## orthorhombic SnBePAs (I2_12_12_1)
PET-OMAD-S (machine-learned potential) results
frequency of the lowest Γ-point optical mode (negative values denote imaginary frequencies): 85.22 cm⁻¹
average linear thermal expansion coefficient at 300 K: 4.562 ×10⁻⁶ K⁻¹
overall Grueneisen parameter (T = 300 K): 0.549
heat capacity at 300 K under constant pressure: 84.72 J/(mol K)
S at 298.15 K: 107.32 J/(mol K)

## GeO2 (Ama2)
DFT (PBEsol) results
frequency of the lowest Γ-point optical mode (negative values denote imaginary frequencies): 31.15 cm⁻¹
overall Grueneisen parameter (T = 300 K): 0.198
heat capacity at 300 K under constant pressure: 53.52 J/(mol K)
S at 298.15 K: 61.74 J/(mol K)
lab value: GeO2 (amorphous): Grüneisen parameter 0.2 (293 K); GeO2 (tetragonal, P42/mnm): standard entropy 40 J/(mol K) (298 K); GeO2 (trigonal, C8 type, P3121): heat capacity 52.09 J/(mol K) (298 K)

## orthorhombic nickel monosilicide (NiSi) (Pmmn)
DFT (PBEsol) results
frequency of the lowest Γ-point optical mode (negative values denote imaginary frequencies): 179.9 cm⁻¹
average linear thermal expansion coefficient at 300 K: 10.68 ×10⁻⁶ K⁻¹
overall Grueneisen parameter (T = 300 K): 1.812
heat capacity at 300 K under constant pressure: 44.84 J/(mol K)
S at 298.15 K: 47.68 J/(mol K)
lab value: NiSi (Pnma): linear thermal expansion coefficient 12 10⁻⁶/K (approximate average for polycrystalline thin film), heat capacity 45.63 J/(mol K) (293 K), standard entropy 44.4 J/(mol K) (298 K)

## rhombohedral NaSbN2 (R-3m)
PET-OMAD-S (machine-learned potential) results
frequency of the lowest Γ-point optical mode (negative values denote imaginary frequencies): 135.7 cm⁻¹
average linear thermal expansion coefficient at 300 K: 10.63 ×10⁻⁶ K⁻¹
CTE perpendicular to c at 300 K: 8.980 ×10⁻⁶ K⁻¹
CTE ∥ c at 300 K: 13.94 ×10⁻⁶ K⁻¹
overall Grueneisen parameter (T = 300 K): 1.211
heat capacity at 300 K under constant pressure: 79.20 J/(mol K)

## CuAu-ordered copper gallium disulfide (CuGaS2) (P-4m2)
DFT (PBEsol) results
frequency of the lowest Γ-point optical mode (negative values denote imaginary frequencies): 86.32 cm⁻¹
average linear thermal expansion coefficient at 300 K: 7.329 ×10⁻⁶ K⁻¹
overall Grueneisen parameter (T = 300 K): 0.958
heat capacity at 300 K under constant pressure: 90.12 J/(mol K)
S at 298.15 K: 117.24 J/(mol K)
lab value: CuGaS2 (I-42d): heat capacity 89.2 J/(mol K) (single crystal); CuGaS2 (chalcopyrite, I-42d): linear thermal expansion coefficient 8 10⁻⁶/K (295 K, X-ray diffraction)

## trigonal Ba3Se2Te (P-3m1)
DFT (r2SCAN) results
frequency of the lowest Γ-point optical mode (negative values denote imaginary frequencies): 57.11 cm⁻¹
average linear thermal expansion coefficient at 300 K: 13.95 ×10⁻⁶ K⁻¹
CTE perpendicular to c at 300 K: 14.12 ×10⁻⁶ K⁻¹
CTE ∥ c at 300 K: 13.61 ×10⁻⁶ K⁻¹
overall Grueneisen parameter (T = 300 K): 1.435
heat capacity at 300 K under constant pressure: 149.82 J/(mol K)

## orthorhombic ordered Sn0.25Ge0.5Si0.25O2 (Immm)
PET-OMAD-S (machine-learned potential) results
frequency of the lowest Γ-point optical mode (negative values denote imaginary frequencies): 130.8 cm⁻¹
average linear thermal expansion coefficient at 300 K: 6.480 ×10⁻⁶ K⁻¹
overall Grueneisen parameter (T = 300 K): 1.389
heat capacity at 300 K under constant pressure: 52.11 J/(mol K)
S at 298.15 K: 42.99 J/(mol K)

## orthorhombic AlMg4 (Immm)
PET-OMAD-S (machine-learned potential) results
frequency of the lowest Γ-point optical mode (negative values denote imaginary frequencies): 86.87 cm⁻¹
average linear thermal expansion coefficient at 300 K: 30.29 ×10⁻⁶ K⁻¹
overall Grueneisen parameter (T = 300 K): 1.879
heat capacity at 300 K under constant pressure: 123.05 J/(mol K)
S at 298.15 K: 155.25 J/(mol K)

## tetragonal ordered W0.5Mo0.5Ru (P4/mmm)
PET-OMAD-S (machine-learned potential) results
frequency of the lowest Γ-point optical mode (negative values denote imaginary frequencies): 110.2 cm⁻¹
average linear thermal expansion coefficient at 300 K: 8.701 ×10⁻⁶ K⁻¹
overall Grueneisen parameter (T = 300 K): 2.876
heat capacity at 300 K under constant pressure: 48.64 J/(mol K)
S at 298.15 K: 70.18 J/(mol K)

## tetragonal Ag2RhMg3 (P4/mmm)
DFT (r2SCAN) results
frequency of the lowest Γ-point optical mode (negative values denote imaginary frequencies): 79.04 cm⁻¹
average linear thermal expansion coefficient at 300 K: 16.91 ×10⁻⁶ K⁻¹
overall Grueneisen parameter (T = 300 K): 1.813
heat capacity at 300 K under constant pressure: 144.78 J/(mol K)
S at 298.15 K: 205.68 J/(mol K)

## Ta2O5 (Cmmm), at 1.5 GPa
PET-OMAD-S (machine-learned potential) results
frequency of the lowest Γ-point optical mode (negative values denote imaginary frequencies): 21.55 cm⁻¹
average linear thermal expansion coefficient at 300 K: -1.477 ×10⁻⁶ K⁻¹
overall Grueneisen parameter (T = 300 K): -0.434
heat capacity at 300 K under constant pressure: 133.35 J/(mol K)
S at 298.15 K: 145.25 J/(mol K)
lab value: Ta2O5 (phase not stated) at ambient pressure: linear thermal expansion coefficient 0.55 10⁻⁶/K, standard entropy 34.2 cal/(mol K) (298 K); Ta2O5 (β) at ambient pressure: heat capacity 32.3 cal/(mol K) (298 K)

## tetragonal ordered Ga0.25Al0.75N (I-42m)
PET-OMAD-S (machine-learned potential) results
frequency of the lowest Γ-point optical mode (negative values denote imaginary frequencies): 249.6 cm⁻¹
average linear thermal expansion coefficient at 300 K: 3.227 ×10⁻⁶ K⁻¹
overall Grueneisen parameter (T = 300 K): 0.744
heat capacity at 300 K under constant pressure: 32.18 J/(mol K)
S at 298.15 K: 24.48 J/(mol K)

## orthorhombic tantalum diboride (TaB2) (Pmmn)
DFT (PBEsol) results
frequency of the lowest Γ-point optical mode (negative values denote imaginary frequencies): 143.5 cm⁻¹
average linear thermal expansion coefficient at 300 K: 4.541 ×10⁻⁶ K⁻¹
overall Grueneisen parameter (T = 300 K): 1.234
heat capacity at 300 K under constant pressure: 53.31 J/(mol K)
S at 298.15 K: 49.02 J/(mol K)
lab value: TaB2 (P6/mmm): linear thermal expansion coefficient 8.2 10⁻⁶/K, heat capacity 48.12 J/(mol K) (298.15 K), standard entropy 44.4 J/(mol K) (298 K)

## orthorhombic ordered Si0.5Sn0.5 (I2_12_12_1)
PET-OMAD-S (machine-learned potential) results
frequency of the lowest Γ-point optical mode (negative values denote imaginary frequencies): 53.96 cm⁻¹
average linear thermal expansion coefficient at 300 K: 3.365 ×10⁻⁶ K⁻¹
overall Grueneisen parameter (T = 300 K): 0.419
heat capacity at 300 K under constant pressure: 22.53 J/(mol K)
S at 298.15 K: 32.96 J/(mol K)

## cubic SnSr2 (Fm-3m)
PET-OMAD-S (machine-learned potential) results
frequency of the lowest Γ-point optical mode (negative values denote imaginary frequencies): 104.8 cm⁻¹
average linear thermal expansion coefficient at 300 K: 2.418 ×10⁻⁶ K⁻¹
overall Grueneisen parameter (T = 300 K): 0.176
heat capacity at 300 K under constant pressure: 73.71 J/(mol K)
S at 298.15 K: 146.43 J/(mol K)

## cubic IrTa3 (Pm-3n)
DFT (r2SCAN) results
frequency of the lowest Γ-point optical mode (negative values denote imaginary frequencies): 95.78 cm⁻¹
average linear thermal expansion coefficient at 300 K: 5.136 ×10⁻⁶ K⁻¹
overall Grueneisen parameter (T = 300 K): 1.697
heat capacity at 300 K under constant pressure: 97.72 J/(mol K)
S at 298.15 K: 145.76 J/(mol K)

## L11 CuAu
DFT (r2SCAN) results
frequency of the lowest Γ-point optical mode (negative values denote imaginary frequencies): 111.6 cm⁻¹
average linear thermal expansion coefficient at 300 K: 17.58 ×10⁻⁶ K⁻¹
CTE perpendicular to c at 300 K: 21.59 ×10⁻⁶ K⁻¹
CTE ∥ c at 300 K: 9.562 ×10⁻⁶ K⁻¹
overall Grueneisen parameter (T = 300 K): 2.936
heat capacity at 300 K under constant pressure: 51.16 J/(mol K)
lab value: CuAu (phase not stated): heat capacity 11.9 cal/(mol K) (298.15 K); CuAu (ordered, face-centred tetragonal, P4/mmm): linear thermal expansion coefficient 13.3 10⁻⁶/K (293 K)

## tetragonal ordered GaP0.8As0.2 (I-4m2)
DFT (PBEsol) results
frequency of the lowest Γ-point optical mode (negative values denote imaginary frequencies): 57.98 cm⁻¹
mean clamped-ion dielectric constant: 11.18
average linear thermal expansion coefficient at 300 K: 4.462 ×10⁻⁶ K⁻¹
overall Grueneisen parameter (T = 300 K): 0.624
heat capacity at 300 K under constant pressure: 44.34 J/(mol K)
S at 298.15 K: 56.62 J/(mol K)

## TaMoW2 (Fm-3m)
DFT (PBEsol) results
frequency of the lowest Γ-point optical mode (negative values denote imaginary frequencies): 170.7 cm⁻¹
average linear thermal expansion coefficient at 300 K: 4.646 ×10⁻⁶ K⁻¹
overall Grueneisen parameter (T = 300 K): 1.611
heat capacity at 300 K under constant pressure: 95.80 J/(mol K)
S at 298.15 K: 126.72 J/(mol K)

## Hf2MoPd (Fm-3m)
PET-OMAD-S (machine-learned potential) results
frequency of the lowest Γ-point optical mode (negative values denote imaginary frequencies): 139.3 cm⁻¹
average linear thermal expansion coefficient at 300 K: 8.437 ×10⁻⁶ K⁻¹
overall Grueneisen parameter (T = 300 K): 1.776
heat capacity at 300 K under constant pressure: 97.48 J/(mol K)
S at 298.15 K: 150.56 J/(mol K)

## monoclinic TiSi3O8 (P2/m)
DFT (r2SCAN) results
frequency of the lowest Γ-point optical mode (negative values denote imaginary frequencies): 144.6 cm⁻¹
average linear thermal expansion coefficient at 300 K: 4.666 ×10⁻⁶ K⁻¹
overall Grueneisen parameter (T = 300 K): 1.340
heat capacity at 300 K under constant pressure: 182.2 J/(mol K)
S at 298.15 K: 123.0 J/(mol K)

## orthorhombic GaBAsSb (Pmm2)
DFT (PBEsol) results
frequency of the lowest Γ-point optical mode (negative values denote imaginary frequencies): 62.99 cm⁻¹
average linear thermal expansion coefficient at 300 K: 6.170 ×10⁻⁶ K⁻¹
overall Grueneisen parameter (T = 300 K): 0.843
heat capacity at 300 K under constant pressure: 86.92 J/(mol K)
S at 298.15 K: 111.20 J/(mol K)

## MgTiRhAl (F-43m)
PET-OMAD-S (machine-learned potential) results
frequency of the lowest Γ-point optical mode (negative values denote imaginary frequencies): 168.8 cm⁻¹
average linear thermal expansion coefficient at 300 K: 10.71 ×10⁻⁶ K⁻¹
overall Grueneisen parameter (T = 300 K): 1.717
heat capacity at 300 K under constant pressure: 90.56 J/(mol K)
S at 298.15 K: 106.16 J/(mol K)

## Ti2Sn (P63/mmc)
DFT (PBEsol) results
frequency of the lowest Γ-point optical mode (negative values denote imaginary frequencies): 66.22 cm⁻¹
average linear thermal expansion coefficient at 300 K: 10.68 ×10⁻⁶ K⁻¹
CTE perpendicular to c at 300 K: 8.744 ×10⁻⁶ K⁻¹
CTE ∥ c at 300 K: 14.55 ×10⁻⁶ K⁻¹
overall Grueneisen parameter (T = 300 K): 1.798
heat capacity at 300 K under constant pressure: 72.60 J/(mol K)